First-principles data

At the MS2 level, MnGeO$_{3}$ (space group Pbca) shows a spin moment of Mn of 4.11 μB. Experimentally, MnGeO3 (Pbca) has an ordered moment of 4.37 μB (orthorhombic, for Mn, 1.1 K, Mn I site). According to HSEsol, alpha-Mn$_{2}$SiO$_{4}$ has a spin moment of Mn of 4.23 μB. Experimentally, it has an ordered moment of 5 μB (orthorhombic, for Mn, 4.2 K). At the AM05 level, Nowotny chimney-ladder Mn$_{15}$Si$_{26}$ shows a spin moment of Mn of 0.00 μB. According to MS2, half-Heusler MnNiSb has a spin moment of Mn of 3.74 μB and a spin moment of Ni of 0.20 μB. In the lab, MnNiSb (F-43m) shows an ordered moment of 3.85 μB (for Mn, XMCD sum rules) and an ordered moment of 0.19 μB (for Ni, 15 K, polarized neutron scattering).